Calculated properties

r²SCAN gives La6Zn5Si in Cmmm an energy above hull of 30 meV/atom, a cohesive energy of 3.36 eV/atom, a states at Fermi level of 0.83 per eV per atom, an unenhanced Sommerfeld coefficient of 23.4 mJ/(mol K²) and a density of 6.25 g/cm³.
r²SCAN gives Lu2CoGa8 in P4/mmm an energy above hull of 0.0 meV/atom, a cohesive energy of 3.74 eV/atom, a states at Fermi level of 0.35 per eV per atom, an unenhanced Sommerfeld coefficient of 9.0 mJ/(mol K²) and a density of 8.61 g/cm³. Measurements on it find a Sommerfeld coefficient of 4 mJ/(mol K²) (from 1.8 to 10 K, from the heat capacity, on single crystals).
r²SCAN gives AmCm4O10 in R-3m an energy above hull of 3 meV/atom, a cohesive energy of 6.11 eV/atom, a states at Fermi level of 0.54 per eV per atom, an unenhanced Sommerfeld coefficient of 1.53 ×10⁻⁴ k_B/K per atom, a density of 11.64 g/cm³ and a net moment of 29 μB per formula unit.
r²SCAN predicts that Ti3Pd2In3 in Immm has an energy above hull of 24 meV/atom, a cohesive energy of 4.11 eV/atom, a states at Fermi level of 0.46 per eV per atom, an unenhanced Sommerfeld coefficient of 8.64 mJ/(mol K²) and a density of 8.12 g/cm³.
r²SCAN gives Ba2Cu12Zn5 in R-3m an energy above hull of 98 meV/atom, a cohesive energy of 3.07 eV/atom, a states at Fermi level of 0.48 per eV per atom, an unenhanced Sommerfeld coefficient of 21.5 mJ/(mol K²) and a density of 7.71 g/cm³.
r2SCAN+rVV10 gives TbPo in Fm-3m (remark: 4f levels left out) an energy above hull of 66 meV/atom, a states at Fermi level of 0.63 per eV per atom, an unenhanced Sommerfeld coefficient of 2.96 mJ/(mol K²), a density of 9.79 g/cm³ and a formation energy with spin-orbit coupling of -1.048 eV/atom.
r²SCAN predicts that Zr3Ir2Pd in Cmmm has an energy above hull of 94 meV/atom, a cohesive energy of 6.71 eV/atom, a states at Fermi level of 0.74 per eV per atom, an unenhanced Sommerfeld coefficient of 10.56 mJ/(mol K²), a density of 11.75 g/cm³ and a formation energy with spin-orbit coupling of -0.799 eV/atom.
r²SCAN gives W2RhB2 in Immm an energy above hull of 10 meV/atom, a cohesive energy of 7.11 eV/atom, a states at Fermi level of 0.33 per eV per atom, an unenhanced Sommerfeld coefficient of 3.90 mJ/(mol K²), a density of 14.69 g/cm³ and a formation energy with spin-orbit coupling of -0.337 eV/atom.
r²SCAN gives Sc2PdIn8 in P4/mmm an energy above hull of 8 meV/atom, a cohesive energy of 3.27 eV/atom, a states at Fermi level of 0.38 per eV per atom, an unenhanced Sommerfeld coefficient of 9.9 mJ/(mol K²) and a density of 7.52 g/cm³.
r²SCAN predicts that Zr4InPN2 in P-6m2 has an energy above hull of 56 meV/atom, a cohesive energy of 6.20 eV/atom, a states at Fermi level of 0.29 per eV per atom, an unenhanced Sommerfeld coefficient of 5.44 mJ/(mol K²) and a density of 6.83 g/cm³.
r²SCAN gives Ba2CuAgAu6 in C2/m an energy above hull of 73 meV/atom, a cohesive energy of 3.59 eV/atom, a states at Fermi level of 0.32 per eV per atom, an unenhanced Sommerfeld coefficient of 7.5 mJ/(mol K²), a density of 11.03 g/cm³ and a formation energy with spin-orbit coupling of -0.449 eV/atom.
r²SCAN gives Sc2RuZn3 in P6_3/mmc an energy above hull of 36 meV/atom, a cohesive energy of 3.56 eV/atom, a states at Fermi level of 0.69 per eV per atom, an unenhanced Sommerfeld coefficient of 9.72 mJ/(mol K²) and a density of 6.62 g/cm³.
r²SCAN gives Ag2Ga3Sn in Cmcm an energy above hull of 113 meV/atom, a cohesive energy of 2.81 eV/atom, a states at Fermi level of 0.34 per eV per atom, an unenhanced Sommerfeld coefficient of 4.86 mJ/(mol K²), a density of 7.81 g/cm³ and a formation energy with spin-orbit coupling of 0.107 eV/atom.
r2SCAN+rVV10 gives Pd2PtTe6 in C2/m an energy above hull of 53 meV/atom, a cohesive energy of 3.66 eV/atom, a states at Fermi level of 0.37 per eV per atom, an unenhanced Sommerfeld coefficient of 7.83 mJ/(mol K²), a density of 8.12 g/cm³ and a formation energy with spin-orbit coupling of -0.316 eV/atom.
r²SCAN predicts that YCu2Al in R-3m has an energy above hull of 34 meV/atom, a cohesive energy of 4.25 eV/atom, a states at Fermi level of 0.35 per eV per atom, an unenhanced Sommerfeld coefficient of 3.28 mJ/(mol K²) and a density of 5.78 g/cm³.
r2SCAN+rVV10 gives CeNpSe2S in Cmcm an energy above hull of 14 meV/atom, a cohesive energy of 5.66 eV/atom, a states at Fermi level of 0.05 per eV per atom, an unenhanced Sommerfeld coefficient of 0.65 mJ/(mol K²), a density of 7.02 g/cm³ and a formation energy with spin-orbit coupling of -2.078 eV/atom.
r²SCAN gives Ca2Cu4Zn3Ga in P-4m2 an energy above hull of 69 meV/atom, a cohesive energy of 2.90 eV/atom, a states at Fermi level of 0.42 per eV per atom, an unenhanced Sommerfeld coefficient of 10.0 mJ/(mol K²) and a density of 5.75 g/cm³.
r²SCAN gives V6CrMn2 in C2/m an energy above hull of 46 meV/atom, a cohesive energy of 4.28 eV/atom, a states at Fermi level of 0.93 per eV per atom, an unenhanced Sommerfeld coefficient of 19.71 mJ/(mol K²) and a density of 6.72 g/cm³.
r²SCAN predicts that Tl2CdIn3F12 in R-3m has an energy above hull of 91 meV/atom, a cohesive energy of 3.73 eV/atom, a states at Fermi level of 0.23 per eV per atom, an unenhanced Sommerfeld coefficient of 9.7 mJ/(mol K²), a density of 5.08 g/cm³ and a formation energy with spin-orbit coupling of -2.427 eV/atom.
r²SCAN predicts that CaLa5Mg6 in Cmmm has an energy above hull of 10 meV/atom, a cohesive energy of 2.78 eV/atom, a states at Fermi level of 1.00 per eV per atom, an unenhanced Sommerfeld coefficient of 28.2 mJ/(mol K²) and a density of 3.86 g/cm³.
r²SCAN predicts that HfZr2NiPd3As4 in Pm has an energy above hull of 19 meV/atom, a cohesive energy of 5.08 eV/atom, a states at Fermi level of 0.10 per eV per atom, an unenhanced Sommerfeld coefficient of 2.6 mJ/(mol K²), a density of 8.86 g/cm³ and a formation energy with spin-orbit coupling of -0.877 eV/atom.
r²SCAN predicts that V3CrNi12 in P4/mmm has an energy above hull of 40 meV/atom, a cohesive energy of 4.71 eV/atom, a states at Fermi level of 0.77 per eV per atom, an unenhanced Sommerfeld coefficient of 29.0 mJ/(mol K²) and a density of 8.59 g/cm³.
r²SCAN predicts that Mn7GeN2 in P4/mmm has an energy above hull of 20 meV/atom, a cohesive energy of 3.94 eV/atom, a states at Fermi level of 0.50 per eV per atom, an unenhanced Sommerfeld coefficient of 11.7 mJ/(mol K²) and a density of 6.37 g/cm³.
r²SCAN gives Zn3Ta14S24 in P1 an energy above hull of 3 meV/atom, a cohesive energy of 5.73 eV/atom, a states at Fermi level of 0.05 per eV per atom, an unenhanced Sommerfeld coefficient of 4.5 mJ/(mol K²), a density of 7.79 g/cm³ and a formation energy with spin-orbit coupling of -1.172 eV/atom.